According to r²SCAN, Ca$_2$PdZn$_3$Al$_4$ (space group P$\bar{4}$m2) has an energy above hull of 71 meV/atom, a cohesive energy of 3.11 eV/atom, a states at Fermi level of 0.40 per eV per atom, an unenhanced Sommerfeld coefficient of 9.3 mJ/(mol K²) and a density of 4.27 g/cm³.
According to r²SCAN, Y$_4$MgGa$_{12}$ (space group Im$\bar{3}$m) has an energy above hull of 46 meV/atom, a cohesive energy of 3.61 eV/atom, a states at Fermi level of 0.43 per eV per atom, an unenhanced Sommerfeld coefficient of 17.3 mJ/(mol K²) and a density of 6.12 g/cm³.
According to r²SCAN, SrN2 (space group C2/c) has an energy above hull of 10 meV/atom, a cohesive energy of 4.44 eV/atom, a states at Fermi level of 0.15 per eV per atom, an unenhanced Sommerfeld coefficient of 1.05 mJ/(mol K²) and a density of 4.16 g/cm³.
At the GGA-PBEsol level, Pt2SO (space group Fmmm) shows a mean linear thermal expansion coefficient at 300 K of 4.626 10⁻⁶/K, a mean Grüneisen parameter at 300 K of 0.892, a heat capacity at constant pressure at 300 K of 83.92 J/(mol K) and an entropy at 298.15 K of 105.80 J/(mol K).
According to r²SCAN, AgIn$_5$Sn (space group C2/c) has a cohesive energy of 2.54 eV/atom, a states at Fermi level of 0.40 per eV per atom, an unenhanced Sommerfeld coefficient of 6.65 mJ/(mol K²), a density of 7.43 g/cm³ and a formation energy with spin-orbit coupling of 0.048 eV/atom.
At the r²SCAN+rVV10 level, CdAlBiTe (space group R3m) shows a vibrational entropy (50 K) of 36.8 J/(mol K), a vibrational entropy (100 K) of 77.6 J/(mol K), a vibrational entropy (200 K) of 134.4 J/(mol K), a vibrational entropy (298 K) of 171.2 J/(mol K), a vibrational entropy (600 K) of 239.2 J/(mol K) and a vibrational entropy (1000 K) of 289.6 J/(mol K).
At the r²SCAN level, LaAlGe (space group P63/mmc) shows an energy above hull of 29 meV/atom, a cohesive energy of 4.58 eV/atom, a states at Fermi level of 0.28 per eV per atom, an unenhanced Sommerfeld coefficient of 2.01 mJ/(mol K²) and a density of 5.58 g/cm³. In experiments on LaAlGe (I41md), the Sommerfeld coefficient is 0.93 mJ/(mol K²) (below 10 K, from the heat capacity, on a single crystal).
At the r²SCAN level, VFe2Pd (space group P4/mmm) shows an energy above hull of 64 meV/atom, a cohesive energy of 4.64 eV/atom, a states at Fermi level of 0.56 per eV per atom, an unenhanced Sommerfeld coefficient of 5.24 mJ/(mol K²) and a density of 8.51 g/cm³.